## Al₂VTi₃N₂ (space group P3m1)
DFT-PBEsol results
volume per atom: 12.5 Å³/atom

## AuRb₂Fr₃Sb₂ (space group R3̄m)
r²SCAN+rVV10 results
formation energy from the elements: -0.58 eV/atom

## amorphous Ge₅₀Se₃₅Te₁₅
r²SCAN with HSE06's shift results
remark: a learned potential made the glass
refractive index at 1550 nm: 3.984

## TaO₂ (100) grown on Ta₂B (001), coincidence cell 3
r²SCAN+rVV10 results
interfacial work of separation: 2.77 J/m²
closest atomic contact across the interface: 2.02 Å
contact potential: -1.12 eV

## Ga₂Mg₂SeS₄ (space group P3̄m1), N_Se center, in the growth limit that most favours this defect
r²SCAN+rVV10 with HSE06 band edges results
remark: further charges may be stable
formation energy ΔEf with the Fermi level at the center of the bandgap: 2.74 eV

## Pd₂Sc₂Si (space group C2/c)
DFT-r2SCAN results
mean Bader atomic volume of scandium: 11.2 Å3
mean Bader atomic volume of palladium: 21.6 Å3
mean Bader atomic volume of silicon: 20.8 Å3

## AuCs₂ICl₆ (space group I4/mmm)
r²SCAN+rVV10 results
band center ε_3p − E_VBM of occupied Cl states: -3.49 eV

## SnIn₂Cu₄ (space group R3̄m), under an applied pressure of 6 GPa
DFT-r2SCAN results
lattice constant a: 3.075 Å
c: 41.63 Å
density: 8.804 g/cc
average nearest-neighbour interatomic distance: 2.621 Å
shortest Cu nearest-neighbour distance: 2.426 Å
first-shell Cu bond distance (max.): 2.711 Å

## Ruddlesden-Popper TiSr₂O₄
r²SCAN shifted to the HSE06 gap results
refractive index in the long-wavelength limit: 2.05
electronic dielectric constant: 4.21
refractive index at 589 nm: 2.11
double refraction at long wavelengths: 0.030
refractive-index anisotropy at 589 nm: 0.032
Abbe number Vd: 24
experimental value: electronic permittivity 4.5 (powder, infrared reflectivity fit)

## monolayer WS2 on Os(0001)
r²SCAN+rVV10 results
work of separation without relaxation: 1.36 J/m²
vertical separation dz at the interface: 2.35 Å
contact work function: 5.45 eV
change in vacuum level upon adsorption of the 2D material: -0.944 eV

## Sc₄Ca₂SiSe₅ (space group P2/m)
DFT-r2SCAN results
density: 4.27 g/cc
E_hull (compound itself excluded from the hull): 20 meV/atom
cohesive energy of the solid: 4.97 eV/atom
DOS at EF: 0.27 per eV per atom

## TmH₂ (space group Fm3̄m)
DFT-r2SCAN results
ε2^inter(3 eV): 7.1
ε2^inter(5 eV): 4.4

## InNb₂Hf (space group P4/mmm)
DFT-r2SCAN results
mean Bader atomic volume of hafnium: 16.3 Å3
mean Bader atomic volume of niobium: 19.7 Å3
mean Bader atomic volume of indium: 22.6 Å3

## (100)-oriented InAg₂BaSe₄ surface (space group I4̄2m), thickness t = 10.8 Å
r²SCAN+D3(BJ)-ATM+SOC results
WF: 5.79 eV

## Y2Ir3ZnGe4 (space group P-4m2)
DFT-r2SCAN results
number of electrons in occupied 4d states per Y atom: 2.1
occupied Y 4d band centre relative to EF: -2.68 eV
number of electrons in occupied 5d states per Ir atom: 8.2
occupied Ir 5d band centre relative to EF: -3.05 eV
number of electrons in occupied 3d states per Zn atom: 9.9
occupied Zn 3d band centre relative to EF: -7.81 eV

## Pa-3 PtP2(100) on Pnma SrZrO3(010)
r²SCAN+rVV10 results
interfacial work of separation: 1.40 J/m²
closest atomic contact across the interface: 1.64 Å
interface dipole barrier: 2.17 eV

## ZnMgO₂ (space group P3̄m1), under an applied pressure of 20 GPa
rigid-ion Morse (force field) results
volume per atom: 8.5 Å³/atom

## PuMgNa₂Te₄ (space group P2/m)
r²SCAN+rVV10 shifted to the HSE06 gap results
theoretical energy difference ΔE (absorption onset minus band gap): 0.20 eV
direct absorption onset at α = 10 μm⁻¹: 0.71 eV
optical absorption coefficient for vertical transitions at a wavelength of 589 nm: 10 per μm
photovoltaic efficiency limit of a 0.5 μm film from direct optical transitions: 2.8 %

## CrNaRb₂Cl₆ (space group Fm3̄m)
HSE06 with independent particles, at long wavelengths results
HSE06 independent-particle birefringence in the long-wavelength limit: 0.001
zero-frequency refractive index n(0) from HSE06 bands in the IPA: 1.70

## Fe₂AgIO₆ (space group R3)
DFT-r2SCAN results
frequency of the lowest Γ-point optical mode (negative values denote imaginary frequencies): 84.46 cm⁻¹

## AlFrS₂ (space group C2/c), cell parameters taken from FrGaS₂
DFT-r2SCAN results
remark: without LO-TO splitting
top zone-centre optical mode: 510 cm⁻¹

## BiPt₂Te (space group P6̄m2)
DFT-r2SCAN results
Re(ε) at 633 nm: -11
optical dielectric constant (imaginary part, 633 nm): 18

## Ac₃YTl₄Te₈ (space group R3̄m)
r²SCAN+rVV10 results
mean net atomic charge of Tl from Bader analysis: 0.49 e
mean net atomic charge of Y from Bader analysis: 1.88 e
mean net atomic charge of Ac from Bader analysis: 1.89 e
mean net atomic charge of Te from Bader analysis: -1.19 e

## L10 CuAu, [100] axis strained uniaxially by -1%
DFT-PBEsol results
remark: without LO-TO splitting
top zone-centre optical mode: 203 cm⁻¹

## FrPd2Sb (space group Pmmn)
r²SCAN+rVV10 results
Vzz(Sb): -4.60 ×10²¹ V/m²
(Vxx − Vyy)/Vzz at the Sb site: 0.91
magnitude of the Sb quadrupole coupling constant: 60.4 MHz
max. NQR freq. (Sb): 16.2 MHz

## GaPdMgSc (space group F4̄3m), 2p core orbital of magnesium, reference: magnesium, in space group 194
DFT-r2SCAN results
EB referred to the Fermi level: 49.03 eV
shift in binding energy: -0.47 eV
core-level shift in the initial-state approximation: -0.82 eV
final-state contribution to the core-level shift: 0.35 eV

## CoMoTe4 (space group R3m)
r²SCAN+rVV10 results
density: 7.58 g/cc
E_hull (compound itself excluded from the hull): 41 meV/atom
cohesive energy of the solid: 3.71 eV/atom
DOS at EF: 0.26 per eV per atom

## Ni₃CoSc₂ (space group R3̄m)
DFT-r2SCAN results
d ln μ/d ln V of the magnetic moment μ: 2.65

## LiNa₃Cs₂F₆ (space group C2)
DFT-r2SCAN results
frequency of the lowest Γ-point optical mode (negative values denote imaginary frequencies): 38.78 cm⁻¹
ε∞ (isotropic average): 2.113
isotropically averaged refractive index n(λ → ∞): 1.454

## YbB₆ (space group Pm3̄m)
DFT-r2SCAN results
bulk modulus B: 161 GPa
experimental value: bulk modulus 166 GPa (200 K, from elastic constants)

## orthorhombic SnLi₄S₄
DFT-r2SCAN results
Pugh's ductility index (B/G): 2.04
longitudinal wave speed cL: 4.64 km/s
transverse elastic wave velocity vt: 2.53 km/s
mean sound speed: 2.82 km/s
θD: 310 K
minimum lattice thermal conductivity κ_min: 0.74 W m⁻¹ K⁻¹

## GaSe2 (space group P1), O on Se's site, site 1a at 0.84 0.42 0.97, in the growth that favours it most
r²SCAN+rVV10 with HSE06 band edges results
formation energy ΔEf with the Fermi level at the center of the bandgap: 1.04 eV